PbO (#139) | HSE06 | calculated minimum direct band gap: 2.81 eV | calculated E_g^SOC: 2.80 eV [experiment: PbO (P4/nmm): smallest direct gap 2.84 eV (300 K, optical absorption); PbO (tetragonal, P4/nmm): band gap 1.9 eV (indirect)]
YBO₃ (#63) | HSE06 | calculated minimum direct band gap: 7.12 eV | calculated E_g^SOC: 7.08 eV
CsLiPtBr₆ (#149) | r2SCAN+rVV10 | calculated minimum direct band gap: 1.98 eV | calculated E_g^SOC: 1.84 eV
RbH₂SBr (#51) | HSE06 | calculated minimum direct band gap: 5.33 eV | calculated E_g^SOC: 5.26 eV
olivine FePO4 (Pnma) | HSE06 | calculated minimum direct band gap: 3.87 eV
C₁₄H₁₀BrF₃O₄ (#2) | HSE06 | calculated minimum direct band gap: 3.57 eV | calculated E_g^SOC: 3.56 eV
Y₂GeNbN₅ (#36) | r2SCAN | calculated minimum direct band gap: 0.85 eV
AlGeTe₃ (#162) | HSE06 | calculated minimum direct band gap: 1.79 eV | calculated E_g^SOC: 1.47 eV
Cs₃UF₆ (#12) | HSE06 | calculated minimum direct band gap: 1.28 eV
BaAsTeO₆ (#149) | HSE06 | calculated minimum direct band gap: 3.46 eV
V₃CS₃ (#11) | HSE06 | calculated minimum direct band gap: 0.23 eV
RbK₂IrO₂ (#58) | HSE06 | calculated minimum direct band gap: 2.75 eV
CsY(SeO3)Cl2 (P21/c) | r2SCAN+rVV10 | calculated minimum direct band gap: 4.96 eV
rock salt EuSe (#225) | HSE06 | calculated minimum direct band gap: 0.90 eV
RbPbSmBr₆ (#163) | HSE06 (remark: 4f levels left out) | calculated minimum direct band gap: 5.02 eV
Ba₂Cu₄Te₄O₁₁Cl₄ (#2) | r2SCAN | calculated minimum direct band gap: 0.34 eV | calculated E_g^SOC: 0.28 eV
CaMn(SeO₄)₂ (#119) | GW (G0W0@r2SCAN) | calculated minimum direct band gap: 5.98 eV | calculated E_g^SOC: 5.97 eV | quasiparticle weight at the valence band maximum: 0.75 | quasi-particle pole strength at the conduction band bottom: 0.82
defect chalcopyrite HgIn₂Te₄ (#82) | MS2 | calculated minimum direct band gap: 0.74 eV [experiment: band gap 0.86 eV (defect chalcopyrite, 298 K, structure assignment uncertain)]
RbNiUS4 (P21/m) | HSE06 | calculated minimum direct band gap: 0.71 eV
Ag₃SbBr₂F₆ (#12) | HSE06 | calculated minimum direct band gap: 2.77 eV | calculated E_g^SOC: 2.74 eV | calculated min. direct gap (incl. SOC): 2.76 eV
HgZnO₂ (#15) | HSE06 | calculated minimum direct band gap: 2.65 eV
Na₂CdGe₂Se₆ (#9) | r2SCANh | calculated minimum direct band gap: 2.54 eV
C₁₄H₁₈I₂N₂ (#14) | r2SCAN+rVV10 | calculated minimum direct band gap: 1.31 eV | calculated E_g^SOC: 1.05 eV
RbBe₂VF₈ (#148) | HSE06 | calculated minimum direct band gap: 3.82 eV